Formula & Space group & Case & Method & Remark & Result & expt. \\
\hline
rock-salt neptunium antimonide & - & - & HSE & - & net spin moment 2.0 μB per atom & - \\
Ba7Sr2 & P-62m & - & r²SCAN & - & Ba 5d PDOS at EF (states/eV/Ba atom) 0.90; Sr 4d PDOS at EF (states/eV/Sr atom) 0.57 & - \\
NaNiAsO4 & R-3 & - & r2SCAN+U & - & stiffness coefficient c15 -0.7 GPa & - \\
monoclinic zirconia & P21/c & Cl(O)-Y(Zr) & HSE & the host may rearrange around Cl_O–Y_Zr(+2) & charge-state transition level (+4/+2) referenced to the VBM 0.34 eV; charge-state transition level (+4/+2) under the CBM 4.86 eV; charge-state transition level (+2/0) referenced to the VBM 0.74 eV; charge-state transition level (+2/0) under the CBM 4.47 eV & - \\
La3Ga4Al2 & C2/m & - & r²SCAN & - & DOS at EF 0.47 per eV per atom & - \\
Li3Fe4CrO8 & C2/m & - & r2SCAN+U & - & effective mass of holes at 3° to the a-axis 1.1 m0; mh* (∥ b) 3.5 m0; mh at 3° to the (001) plane normal 14 m0 & - \\
lithium azide & C2/m & - & r2SCANh & - & elastic tensor component C33 152 GPa; elastic tensor component C44 3.2 GPa; elastic tensor component C66 21.6 GPa & - \\
MnCmO4 & I41/amd & - & r2SCAN+U & - & absolute value of the nuclear quadrupole coupling constant of oxygen 4.98 MHz; highest pure quadrupole resonance frequency of oxygen 1.49 MHz & - \\
GaTe/Mo0.75W0.25S2 vdW heterojunction & - & - & r2SCAN+rVV10 with HSE06 band edges & this method failed a lab check: barrier for holes & Ev(Mo0.75W0.25S2) - Ev(GaTe) -0.501 eV & - \\
CaMgPtIn & Amm2 & - & r²SCAN & - & average QTAIM atomic volume of Ca 14.7 Å^3; average QTAIM atomic volume of Mg 8.3 Å^3; average QTAIM atomic volume of Pt 36.3 Å^3; average QTAIM atomic volume of In 30.5 Å^3 & - \\
Co2PdNi6 & C2/m & - & HSE & doubtful: the cell isn't fully relaxed & volume per atom 12 Å³/atom & - \\
HfNb3 & P4/mmm & - & PET-OMAD-S (machine-learned potential) & without LO-TO splitting & top zone-centre optical mode 190 cm⁻¹ & - \\
Sr2Cu2In & C2/c & - & r²SCAN & - & reflectance (λ = 450 nm) 53 %; reflectance (λ = 550 nm) 65 %; reflectance (λ = 633 nm) 65 %; reflectance (λ = 650 nm) 66 % & - \\
GdRe4Si2 & Pnnm & - & r²SCAN & - & bulk elastic modulus 251 GPa & - \\
amorphous Zr33Hf27Y21Ti19 oxide & - & - & r2SCAN+rVV10 & a learned potential made the glass & specific mass 6.29 g/cm^3 & - \\
copper(II) selenide & R3m & - & GGA-PBEsol & - & volume per atom 20 Å³/atom & CuSe (P63/mmc): volume = 19.31 Å³/atom (diffraction) \\
V6Nb & R-3 & - & r²SCAN & - & calculated band gap 0.0 eV & - \\
IGZO & P2/m & V(O)-H(i), ordered mixed crystal & PBE0 & - & binding energy of the complex for V(O)× + H(i)• → (V(O)-H(i))• (positive = bound) 1.05 eV & - \\
Ge25Si6Te41Se28 glass & - & - & r2SCAN+rVV10 & a learned potential made the glass & harmonic specific heat at 500 K 0.259 J/g·K; harmonic specific heat at 600 K 0.261 J/g·K & - \\
HfNbCN (11-20) & P3m1 & 6.2 Å slab & DFT-LDA & - & work function φ 3.6 eV & - \\
LaTmS3 & Pnma & - & r2SCAN shifted to the HSE06 gap & 4f levels left out & calculated absorption onset energy minus bandgap 0.90 eV; optical absorption edge at 10 μm⁻¹ (direct transitions only) 3.53 eV; direct-transition absorption coefficient α(589 nm) 0.21 per μm; ideal solar cell efficiency η (thickness L = 0.5 μm, direct absorption) 10.0 % & - \\
aluminum antimonide & R-3m & 4 GPa & GGA-PBEsol & - & volume per atom 21 Å³/atom & AlSb (F-43m) at ambient pressure: volume = 28.86 Å³/atom (diffraction) \\
KHgCdF6 & P312 & - & r²SCAN & - & magnetic polarization J 0.071 T; spin polarization of the density of states at the Fermi level -100 % & - \\
PbCu2O2 & C2/c & - & r2SCAN+U+rVV10 & - & shear modulus μ 20 GPa; modulus of elasticity 55 GPa & - \\
Mg3PtAu2 & P4/mmm & - & PBEsol + SOC & - & Drude plasma frequency 7.2 eV; ⟨v_F²⟩^(1/2) 1.03 ×10⁶ m/s; logarithmic moment ωln of the Eliashberg function 7.1 meV; root-mean-square phonon energy ħω_2 weighted by electron–phonon coupling 13 meV; product λ⟨ω²⟩ of electron-phonon coupling strength and mean-square phonon energy 63 meV²; phonon energy at 50% of the integrated e-ph coupling strength λ 7.2 meV & - \\
Ba2RhPt3Bi4 & P-4m2 & - & r2SCAN+rVV10 & - & resistivity–mean free path product along the worst axis 67.7 ×10⁻¹⁶ Ω m² & - \\
NbRhZn & P63/mmc & - & r²SCAN & - & Nb 4d orbital occupancy per atom 4.4; Nb 4d-band center vs. EF (occupied states) -2.31 eV; Rh 4d orbital occupancy per atom 8.5; Rh 4d-band center vs. EF (occupied states) -2.52 eV; Zn 3d orbital occupancy per atom 9.9; Zn 3d-band center vs. EF (occupied states) -7.11 eV & - \\
CsUIrO6 & Imma & - & r²SCAN & - & volume per atom 17 Å³/atom & - \\
scandium monogermanide & Cmcm & +3% shear deformation between [001] and [100] & PET-OMAD-S (machine-learned potential) & - & lowest zone-centre optic mode frequency (negative when imaginary) 106.5 cm⁻¹ & - \\
Ba3PuSe7 & Imm2 & - & r2SCAN+rVV10 & - & hull distance 7 meV/atom; cohesive energy Ec 4.44 eV/atom; volumetric mass density 5.96 g/cm^3; formation energy per atom including spin-orbit coupling -1.782 eV/atom & - \\
Cu3MnTe4 & P-43m & - & r2SCAN+rVV10 & - & E_f -0.2 eV/atom & - \\
Y3CrS6 & Pnnm & T/K = 600 & r²SCAN & - & κL,a 0.97 W m⁻¹ K⁻¹; lattice contribution to the b-axis thermal conductivity 1.2 W m⁻¹ K⁻¹; lattice thermal conductivity along the c axis 2.7 W m⁻¹ K⁻¹ & - \\